In the laboratory, Na8Ga2O7 (P21/c, 68 atoms per cell, diffraction) shows a conventional cell volume of 909.6 Å³.

According to lab measurements, Ni11As8 (maucherite, P41212, 76 atoms per cell) has a conventional cell volume of 1030 Å³.

According to lab measurements, YNiC2 (Amm2, Z = 2, single crystal, 320 K, single-crystal X-ray diffraction) has a conventional cell volume of 97.12 Å³.

According to lab measurements, LaS (rock-salt, Fm-3m, 8 atoms per cell) has a conventional cell volume of 199.2 Å³.